| crystal | space group | case | measured | functional | average volume per atom [Å³ per atom] |
|---|---|---|---|---|---|
| Cr0.5Mn0.5Au4 | I4/m | random alloy | - | r2SCAN meta-GGA | 17.1 |
| Ag₂Ga₂GeO₆ | C2/m | at 9 GPa | - | optPBE-vdW | 12.0 |
| CuPd₂V | P4/mmm | - | - | DFT (PBEsol) | 13.3 |
| Ni4Mg3In5 | P-43m | - | - | r2SCAN meta-GGA | 19.1 |
| Ag2ZnBr4 | P-42m | - | - | PET-OMat-S+D3(BJ) (machine-learned potential) | 29.1 |
| Mn8Co | I4/mmm | - | - | r2SCAN meta-GGA | 14.1 |
| MgNi2O4 | I41/a | spins alternating (001) planes | - | DFT (PBEsol) | 9.8 |
| AuLaSb₂ | P4/nmm | - | volume = 25.66 Å³/atom (diffraction) | r2SCAN+rVV10 | 26.1 |
| Hf₃NZr | P1̄ | - | - | r2SCAN meta-GGA | 18.7 |
| AlMg₆Sn | P4/mmm | +0.5% biaxial strain in the (100) plane | - | SevenNet-0 (machine-learned potential) | 21.9 |
| CdMg₂SSe₃Zn | Cm | 1 + 1 superlattice | - | HSE06 hybrid DFT | 25.2 |
| AlBNa₂O₄ | I4̄ | - | - | vdW-DF2 | 10.9 |
| YNiSn4 | Cmmm | - | - | r2SCAN meta-GGA | 23.2 |
| CuO₆PtSr₃ | C2/c | - | volume = 13.80 Å³/atom (293 K, diffraction) | r2SCAN meta-GGA | 13.8 |
| CsHgKO₂ | I4mm | - | - | r2SCAN meta-GGA | 25.3 |
| HfTe | I4₁md | - | - | r2SCAN meta-GGA | 23.4 |
| Ca₄FO₁₂P₃Sr | P2₁/m | - | - | r2SCAN meta-GGA | 12.8 |
| Mo₄O₁₅Y₂ | P2₁/c | - | volume = 15.79 Å³/atom (293 K, diffraction) | DFT (PBE) | 16.7 |
| LaPt₅ | P6/mmm | - | volume = 18.42 Å³/atom (diffraction) | r2SCAN-L | 19.1 |
| AgO₃Te | P2₁/m | - | - | r2SCAN meta-GGA | 13.8 |
| CGe₃Ho₅ | P6₃/mcm | - | - | r2SCAN meta-GGA | 21.9 |
| Hg₃Zr₅ | P4/mmm | - | - | r2SCAN meta-GGA | 21.9 |
| Hg₂₃Mg₈RhSe₃₂ | P4̄2m | - | - | r2SCAN+rVV10 | 28.0 |
| Ga₂N₄SnZn | P4̄2m | - | - | r2SCAN meta-GGA | 12.4 |
| F₈KPuSn₂ | P1̄ | - | - | r2SCAN meta-GGA | 18.0 |
| Ru₂Si₂Sm | I4/mmm | - | - | r2SCAN meta-GGA | 16.9 |
| Hg₂NOTi₄ | P3̄m1 | - | - | r2SCAN meta-GGA | 14.2 |
| Gd₂InLi₂ | P4/mbm | - | - | r2SCAN meta-GGA | 24.2 |
| Hg₂S₂Se₃Zn₃ | Imm2 | - | - | HSE06 hybrid DFT | 24.1 |
| TaNbAgNi | P4mm | - | - | OFR2 | 15.7 |
| At₃Cd₃P | Pm | - | - | r2SCAN+rVV10 | 37.0 |
| C₂H₈Cl₃MnN | P2₁/c | - | - | r2SCAN+rVV10 | 11.7 |